DFT results

Q: What does HSE give for CaSn2Sb2 (space group R-3m)?
A: The calculated band gap is 0.00 eV.

Task: estimate the PET-OMat-S (machine-learned potential) result for CoTaO3 (space group #148).
Answer: shear modulus (Hill average) 43.61 GPa, Young's modulus (Hill average) 117.3 GPa, elastic constant C11 223.6 GPa, elastic constant C12 140.1 GPa, elastic constant C13 87.76 GPa and elastic constant C33 132.1 GPa

Task: estimate the PET-OMAD-S (machine-learned potential) result for CsCl-type LaZn (space group Pm-3m).
Answer: volume 24.9 Å³ per atom
Experiment gives it a volume of 26.37 Å³/atom (diffraction).

Task: estimate the LDA result for CoPd5 (space group P-62m) (+1.5% biaxial strain in the (10-10) plane).
Answer: net moment 0.64 μB per atom

Q: What does r²SCAN give for Zn$_4$Ga$_3$Al$_5$O$_{16}$ (space group R32, No. 155)?
A: The electronic permittivity by r2SCAN is 3.45.

Q: What does r2SCAN+rVV10 with HSE06 band edges give for a rhombohedral Bi(01-12)/tetragonal Ba$_2$ZrO$_4$(001) Schottky contact (remark: this method failed a lab check: a barrier's change between two metals on one substrate)?
A: The electron barrier is 2.36 eV and the hole barrier is 2.25 eV.

Q: What does r²SCAN give for LiAgZrSe$_3$ (space group P2$_1$/m, No. 11)?
A: The calculated least direct gap is 1.16 eV.

Q: What does r2SCAN+rVV10 give for Pnma Cs2S(001) on Fm-3m NaCl(100)?
A: The work of separation is 0.263 J/m², the shortest distance across is 2.81 Å and the interface dipole is -0.923 eV.

Task: estimate the r²SCAN result for Rh$_2$GeP (space group P2$_1$/c, No. 14).
Answer: permittivity at 633 nm (ε1) 16 and permittivity at 633 nm (ε2) 23

Q: What does r2SCAN+rVV10 give for CuInSeS (space group I2$_1$2$_1$2$_1$, No. 24)?
A: The volume is 22.5 Å³ per atom.

Q: What does r²SCAN give for monoclinic Ta$_6$S?
A: The elastic constant (C44) is 70.5 GPa, the elastic constant (C55) is 106 GPa, the elastic constant (C66) is 88.2 GPa, the elastic constant (C15) is 5.2 GPa, the elastic constant (C25) is -8.0 GPa and the elastic constant (C35) is -7.4 GPa.

Q: What does r²SCAN give for Na$_6$B$_2$AsP$_3$ (space group R3, No. 146)?
A: The static permittivity is 10.5.

Q: What does HSEsol give for TiPt2Ag (space group I4/mmm)?
A: The lowest optical phonon at the zone centre (negative if imaginary) is 123.5 cm⁻¹.

Task: estimate the HSE result for WAs$_{14}$O$_{24}$ (space group P1, No. 1).
Answer: energy of formation -1.22 eV per atom

Q: What does r2SCAN with HSE06 band edges give for Y on Po's site in PoO2 (space group Fm-3m) (in the growth that favours it most) (remark: further charges may be stable)?
A: The formation energy with Fermi level at valence band top (charge +3) is -0.36 eV, the formation energy with Fermi level at valence band top (charge +2) is 0.37 eV, the formation energy with Fermi level at valence band top (charge +1) is 0.94 eV and the formation energy with Fermi level at valence band top (charge -1) is 1.58 eV.

Task: estimate the r2SCAN+rVV10 result for C$_8$H$_7$CoN$_3$OS$_2$ (space group P-1, No. 2).
Answer: distance to the next valence band of its spin 0.06 eV

Q: What does r²SCAN give for sodium zinc orthosilicate (space group Pna2$_1$, No. 33)?
A: The bulk modulus is 81 GPa.

Q: What does r2SCAN+rVV10 give for IrTe$_6$Br$_3$ (space group R-3c, No. 167)?
A: The volume is 31.0 Å³ per atom.

Q: What does r2SCAN+rVV10 give for Sr$_3$Ga$_2$As$_4$ (space group C2/c, No. 15) (calculated at 600 K)?
A: The frequency below which heat is carried (50%) is 36 cm-1 and the frequency below which heat is carried (90%) is 106 cm-1.

Task: estimate the HSE result for K$_3$CuZn$_2$F$_9$ (space group C2/m, No. 12).
Answer: calculated least direct gap 4.01 eV

Q: What does r²SCAN give for HoVB$_4$ (space group Pbam, No. 55) (remark: metallic, and in good metals electrons carry most of the heat)?
A: The electronic thermal conductivity by Wiedemann Franz at 300 K (PBEsol) is 18 W/(m K), the bulk over shear modulus is 1.05, the longitudinal sound speed is 8.27 km/s, the transverse sound speed is 5.36 km/s, the mean sound speed is 5.88 km/s, the Debye temperature is 815 K and the minimum lattice thermal conductivity is 2.3 W/(m K).

Task: estimate the r2SCAN+rVV10 shifted to the HSE06 gap result for InHfF$_5$ (space group Immm, No. 71).
Answer: refractive index at long wavelengths 1.71, electronic permittivity 2.91, refractive index at 589 nm 1.74, birefringence at long wavelengths 0.063, birefringence at 589 nm 0.064 and Abbe number 29

Q: What does SCAN give for BaAu$_3$Ge (space group I4mm, No. 107)?
A: The calculated band gap is 0.00 eV.

Task: estimate the HSE result for La3YIn4 (space group P4/mmm) (remark: doubtful: it includes the strain energy of another functional's geometry).
Answer: energy of formation -0.64 eV per atom

Task: estimate the r2SCAN+U result for ZnNiF$_4$ (space group Cmmm, No. 65).
Answer: energy above hull 2 meV/atom and density 4.88 g/cm³

Q: What does r2SCAN+rVV10 with HSE06 band edges give for a cubic Pd$_3$Sn(111)/monoclinic In$_2$Ge$_2$O$_7$(110) Schottky contact (remark: this method failed a lab check: a barrier's change between two metals on one substrate)?
A: The electron barrier is 0.396 eV and the hole barrier is 3.48 eV.

Task: estimate the HSE06+SOC result for hole carriers in Mg$_2$ZnCrN$_4$ (space group I-42m, No. 121).
Answer: Seebeck coefficient at 600 K (doping 1e+18 per cm³) 788 μV/K, Seebeck coefficient at 600 K (doping 1e+19 per cm³) 589 μV/K, Seebeck coefficient at 600 K (doping 1e+20 per cm³) 392 μV/K and Seebeck coefficient at 600 K (doping 1e+21 per cm³) 198 μV/K

Q: What does r²SCAN give for Ta$_4$GaC$_3$ (space group P6$_3$/mmc, No. 194)?
A: The superconducting gap is 0.19 meV, the gap spread is 32 %, the London penetration depth is 60 nm, the coherence length is 390 nm, the Sommerfeld coefficient with phonon enhancement is 7.9 mJ/(K² mol of formula units) and the states of both spins at Fermi level is 0.28 per eV per atom.

Q: What does r²SCAN give for KPaGeO$_5$ (space group C2/c, No. 15)?
A: The energy above hull is 14 meV/atom, the cohesive energy is 5.96 eV/atom, the density is 5.39 g/cm³ and the formation energy with spin-orbit coupling is -2.814 eV/atom.

Q: What does r²SCAN give for a chemically disordered alloy of La$_x$Y$_{1-x}$PtAl (x = 0.25) (space group Pnma, No. 62)?
A: The mixing energy is 9.2 meV/atom, the interaction parameter is 0.148 eV per shared site, the density is 8.89 g/cm³ and the volume above Vegard's law is 0.1 %.

Task: estimate the r²SCAN result for tellurium occupying the arsenic site at the boundary between the AlAs layer and the underlying GaAs(001) (1.56×10¹⁴/cm²).
Answer: energy relative to the main interface site (in place of As, in the interior of GaAs) -0.03 eV, energy relative to the main interface site (in place of As, in the seventh atomic layer of GaAs) -0.02 eV, energy relative to the main interface site (in place of As, in the third atomic layer of GaAs) 0.00 eV, energy relative to the main interface site (in place of As, in the first atomic layer of GaAs) 0.03 eV, energy relative to the main interface site (in place of As, in the second atomic layer of AlAs) 0.08 eV and energy relative to the main interface site (in place of As, in the interior of AlAs) 0.03 eV

Q: What does HSE06+SOC give for electrons in rock-salt CdS (space group Fm-3m)?
A: The Seebeck coefficient at 600 K (doping 1e+18 per cm³) is -494 μV/K, the Seebeck coefficient at 600 K (doping 1e+19 per cm³) is -299 μV/K and the Seebeck coefficient at 600 K (doping 1e+20 per cm³) is -124 μV/K.